Calculated properties

According to DFT (r2SCAN), Sc2ZnAs (Amm2) has a calculated E_gap of 0.00 eV.
According to hybrid DFT (HSE06), cubic PuAgFr2Br6 (Fm-3m) has a calculated E_gap of 3.17 eV.
According to hybrid DFT (HSE06), orthorhombic NiCe2LiS5 (Cmc2_1) has a calculated E_gap of 0.13 eV.
According to hybrid DFT (HSE06), trigonal Fr3H2I (P-3m1) has a calculated E_gap of 3.26 eV.
At the GW (G0W0@PBEsol) level, Cs2Rb2OIBr (I4mm) shows a calculated E_gap of 2.54 eV.
At the hybrid DFT (HSE06) level, trigonal RuRbCsF6 (P312) shows a calculated E_gap of 2.53 eV.
According to sX-LDA, the (010) surface of InGaAsSb (Cm) (8.6 Å film) has a calculated E_gap of 1.25 eV.
According to hybrid DFT (HSE06), monoclinic Pm2PrLi3Se6 (C2/m) (remark: 4f levels left out) has a calculated E_gap of 2.13 eV.
At the DD-RSH-CAM level, hexagonal Mg3BaSe4 (P6_3/mmc) shows a calculated E_gap of 2.80 eV.
At the hybrid DFT (HSE06) level, alpha-potassium gadolinium tungstate shows a calculated E_gap of 4.67 eV. Measurements on it find a band gap of 4.05 eV.
At the r²SCAN+rVV10 level, rhombohedral PuIn2LiBr6 (R-3) shows a calculated E_gap of 1.04 eV.
At the HSEsol level, tetragonal Fe2Pt5Mn (I4/mmm) (remark: not the ground state) shows a calculated E_gap of 0.00 eV.
At the DD-r²SCANH level, orthorhombic O (oxygen) (Cmme) shows a calculated E_gap of 2.63 eV.
At the r²SCAN+rVV10 level, triclinic C22H30CoN12O8 (P-1) shows a calculated E_gap of 1.74 eV.
At the HSE06+D3(BJ) level, trigonal ZrPt3TeSe7 (P3m1) (+3% strain along the [11-20] axis, no transverse cell relaxation) shows a calculated E_gap of 0.00 eV.
At the r²SCAN+rVV10 level, orthorhombic GaYBa2Te5 (Cmc2_1) shows a calculated E_gap of 0.70 eV. When it is measured, the band gap is 1.08 eV (powder, diffuse reflectance).
At the HISS level, ReRu2Sb (I4/mmm) shows a calculated E_gap of 0.00 eV.
According to DFT (r2SCAN), triclinic TlPTeO5 (P-1) has a calculated E_gap of 3.92 eV.
According to HSE03, monoclinic AlBN2 (Pm) has a calculated E_gap of 2.39 eV.
According to rev-vdW-DF2, trigonal SnRe2S6 (P3m1) has a calculated E_gap of 0.00 eV.
At the hybrid DFT (HSE06) level, monoclinic C11H11NO4 (P2_1) shows a calculated E_gap of 5.35 eV.
According to DFT (r2SCAN), ScPt2Si (Cmcm) has a calculated E_gap of 0.00 eV.
At the hybrid DFT (HSE06) level, In2B2PAs3 (Cm) shows a calculated E_gap of 0.42 eV.
At the hybrid DFT (HSE06) level, triclinic C6H12CoN8O8 (P-1) shows a calculated E_gap of 3.80 eV.